crystal; space group; system; functional; electronic heat capacity coefficient γ [mJ/(mol K²)]; measured
orthorhombic Zr2TiN; Immm; (010) surface plane, 8.1 Å slab; PBEsol+DMFT; 10.804; -
tetragonal MnFe5P; P4/mmm; -; PBEsol+DMFT; 56.273; -
orthorhombic Zr2Nb2CN3; Cmmm; -; PBEsol+DMFT; 7.168; -
rhombohedral Nb2GaAl3; R-3m; lattice parameters set to Hf2GaAl3 values; PBEsol+DMFT; 9.576; -
tetragonal Zr2TiGa2; P4/mbm; (100) surface plane, 7.0 Å slab; PBEsol+DMFT; 28.530; -
tetragonal Co4Rh5Zn; P4/mmm; -; PBEsol+DMFT; 94.08; -
tetragonal Hf3TaMn4; P4/mmm; -; PBEsol+DMFT; 23.120; -
Co8Sn; I4/mmm; (100) surface, 11.3 Å film; PBEsol+DMFT; 191.79; -
tetragonal V4Zr; I4/m; -; PBEsol+DMFT; 26.460; -
tetragonal LuPt2Ni; P4/mmm; -; PBEsol+DMFT; 19.588; -
Mn4CdGaC2; P-6m2; on the lattice of Mn4ZnGaC2; PBEsol+DMFT; 170.16; -
A15 V3Sn; Pm-3n; -; PBEsol+DMFT; 20.932; -
trigonal HfV2S4Se2; P-3m1; lattice parameters set to TiV2S4Se2 values; PBEsol+DMFT; 33.327; -
tetragonal HfW2VC4; P4/mmm; lattice parameters set to HfTa2VC4 values; PBEsol+DMFT; 11.232; -
ZrNbCN; Pmma; -; PBEsol+DMFT; 1.916; -
orthorhombic Fe2Ni; Immm; +2% (010) biaxial strain, out-of-plane dimension fixed; PBEsol+DMFT; 47.94; -
Nb2AuC; R-3m; -; PBEsol+DMFT; 5.492; -
rhombohedral Ru7Co; R-3m; -; PBEsol+DMFT; 50.608; -
orthorhombic NbVN2; Imm2; ε = +2.4% along [001], all other strain components zero; PBEsol+DMFT; 0.808; -
cubic Ti6IrCu; Pm-3; -; PBEsol+DMFT; 38.936; -
orthorhombic Nb4Mo3Ni; Pmmm; -; PBEsol+DMFT; 24.104; -
cubic RhZnSb; F-43m; -; PBEsol+DMFT; 3.783; -
NiSe2; C2/m; -; PBEsol+DMFT; 4.569; NiSe2 (Pa-3): Sommerfeld coefficient 8.49 mJ/(mol K²) (by heat capacity)
orthorhombic TaPd2; Immm; (010) surface plane, 5.8 Å slab; PBEsol+DMFT; 7.323; -